Computed values

Q: What does r²SCAN, harmonic, at constant volume give for rhombohedral Lu4Sr3O9 (space group R3)?
A: The constant-volume heat capacity at 298 K (r2SCAN, harmonic approximation) is 336 J/(mol K).

Task: estimate the r²SCAN, harmonic, at constant volume result for monoclinic SrCaO4 (space group C2).
Answer: constant-volume heat capacity at 298 K (r2SCAN, harmonic approximation) 122.4 J/(mol K)

Task: estimate the r²SCAN, harmonic, at constant volume result for tetragonal Co3Mn5 (space group P4/mmm).
Answer: constant-volume heat capacity at 298 K (r2SCAN, harmonic approximation) 181.6 J/(mol K)

Measurements on Sr2SiO4 (P21/c) find a heat capacity of 134.3 J/(mol K) (298.15 K, evaluated compilation).
Task: estimate the r²SCAN, harmonic, at constant volume result for β-Sr2SiO4 (space group P21/c).
Answer: constant-volume heat capacity at 298 K (r2SCAN, harmonic approximation) 130.9 J/(mol K)

Q: What does r²SCAN, harmonic, at constant volume give for AuCu3-type In3Sc?
A: The constant-volume heat capacity at 298 K (r2SCAN, harmonic approximation) is 97.2 J/(mol K).

Q: What does r²SCAN, harmonic, at constant volume give for monoclinic NiZr2Si (space group P21/m)?
A: The constant-volume heat capacity at 298 K (r2SCAN, harmonic approximation) is 92.0 J/(mol K).

Q: What does r²SCAN, harmonic, at constant volume give for tetragonal BeGeAs2 (space group I-42d)?
A: The constant-volume heat capacity at 298 K (r2SCAN, harmonic approximation) is 84.8 J/(mol K).

Q: What does r²SCAN, harmonic, at constant volume give for pyrochlore lanthanum zirconate (La2Zr2O7) (element: La)?
A: The constant-volume heat capacity at 298 K (r2SCAN, harmonic approximation) is 222 J/(mol K).

Task: estimate the r²SCAN+D4, harmonic, at constant volume result for hexagonal W2Si3As3S4 (space group P-6).
Answer: constant-volume heat capacity at 298 K (r2SCAN, harmonic approximation) 254 J/(mol K)

Measurements on CaWO4 (I41/a) find a heat capacity of 113.23 J/(mol K) (298 K).
Task: estimate the r²SCAN, harmonic, at constant volume result for tetragonal calcium tungsten oxide (CaWO4).
Answer: constant-volume heat capacity at 298 K (r2SCAN, harmonic approximation) 112.2 J/(mol K)

Q: What does r²SCAN, harmonic, at constant volume give for Mo2CoBe3 (space group P63/mmc)?
A: The constant-volume heat capacity at 298 K (r2SCAN, harmonic approximation) is 115.2 J/(mol K).

Q: What does r²SCAN, harmonic, at constant volume give for monoclinic actinium(III) oxide (Ac2O3) (space group C2/m)?
A: The constant-volume heat capacity at 298 K (r2SCAN, harmonic approximation) is 109.5 J/(mol K).

Q: What does r²SCAN, harmonic, at constant volume give for orthorhombic Ag2GeTeS2 (space group Imm2)?
A: The constant-volume heat capacity at 298 K (r2SCAN, harmonic approximation) is 140.4 J/(mol K).

Task: estimate the r²SCAN, harmonic, at constant volume result for Sc3Cu3Sb4 (space group I-43d).
Answer: constant-volume heat capacity at 298 K (r2SCAN, harmonic approximation) 238 J/(mol K)

Measurements on Sr2TiO4 (I4/mmm) find a heat capacity of 143.6 J/(mol K) (298.16 K).
Q: What does r²SCAN, harmonic, at constant volume give for K2NiF4-type strontium orthotitanate (Sr2TiO4)?
A: The constant-volume heat capacity at 298 K (r2SCAN, harmonic approximation) is 143.5 J/(mol K).

Task: estimate the r²SCAN+rVV10, harmonic, at constant volume result for tetragonal SnBeSb2 (space group I-42d).
Answer: constant-volume heat capacity at 298 K (r2SCAN, harmonic approximation) 89.2 J/(mol K)

Q: What does r²SCAN, harmonic, at constant volume give for orthorhombic SnMgO2F2 (space group Pmmm)?
A: The constant-volume heat capacity at 298 K (r2SCAN, harmonic approximation) is 116.4 J/(mol K).

Task: estimate the r²SCAN, harmonic, at constant volume result for orthorhombic GaBF4 (space group Pnma).
Answer: constant-volume heat capacity at 298 K (r2SCAN, harmonic approximation) 109.8 J/(mol K)

Q: What does r²SCAN, harmonic, at constant volume give for HgBeS2 (space group I-42d)?
A: The constant-volume heat capacity at 298 K (r2SCAN, harmonic approximation) is 84.4 J/(mol K).

Task: estimate the r²SCAN, harmonic, at constant volume result for orthorhombic Pt8Y2B (space group Amm2).
Answer: constant-volume heat capacity at 298 K (r2SCAN, harmonic approximation) 258 J/(mol K)

Task: estimate the r²SCAN, harmonic, at constant volume result for tetragonal Pd8Te (space group I4/mmm).
Answer: constant-volume heat capacity at 298 K (r2SCAN, harmonic approximation) 216.9 J/(mol K)

Task: estimate the r²SCAN, harmonic, at constant volume result for orthorhombic Sc3GeS2 (space group Immm).
Answer: constant-volume heat capacity at 298 K (r2SCAN, harmonic approximation) 136.2 J/(mol K)

Q: What does r²SCAN, harmonic, at constant volume give for hexagonal Pd6Ca2P3 (space group P-62m)?
A: The constant-volume heat capacity at 298 K (r2SCAN, harmonic approximation) is 255 J/(mol K).

Q: What does r²SCAN, harmonic, at constant volume give for tetragonal Be2CaN2 (space group P4/mbm)?
A: The constant-volume heat capacity at 298 K (r2SCAN, harmonic approximation) is 76.0 J/(mol K).

Q: What does r²SCAN, harmonic, at constant volume give for tetragonal Ga2GeTe (space group I-42d)?
A: The constant-volume heat capacity at 298 K (r2SCAN, harmonic approximation) is 94.4 J/(mol K).

Task: estimate the r²SCAN+rVV10, harmonic, at constant volume result for NaBaBO3 (space group C2/m).
Answer: constant-volume heat capacity at 298 K (r2SCAN, harmonic approximation) 108.0 J/(mol K)

Q: What does r²SCAN, harmonic, at constant volume give for rhombohedral Mn3Li3O8 (space group R-3m)?
A: The constant-volume heat capacity at 298 K (r2SCAN, harmonic approximation) is 252 J/(mol K).

Q: What does r²SCAN, harmonic, at constant volume give for hexagonal AlSc4N3 (space group P63/mmc)?
A: The constant-volume heat capacity at 298 K (r2SCAN, harmonic approximation) is 157.6 J/(mol K).

Q: What does r²SCAN, harmonic, at constant volume give for kesterite Cu2ZnSnSe4 (space group I-4)?
A: The constant-volume heat capacity at 298 K (r2SCAN, harmonic approximation) is 190.4 J/(mol K).

Q: What does r²SCAN, harmonic, at constant volume give for Ta3AlC2 (space group P63/mmc)?
A: The constant-volume heat capacity at 298 K (r2SCAN, harmonic approximation) is 116.4 J/(mol K).

Q: What does r²SCAN+rVV10, harmonic, at constant volume give for monoclinic K4P2O6·4H2O (space group Cc)?
A: The constant-volume heat capacity at 298 K (r2SCAN, harmonic approximation) is 353 J/(mol K).

Q: What does r²SCAN+rVV10, harmonic, at constant volume give for monoclinic HgMg2Se3 (space group Cc)?
A: The constant-volume heat capacity at 298 K (r2SCAN, harmonic approximation) is 139.8 J/(mol K).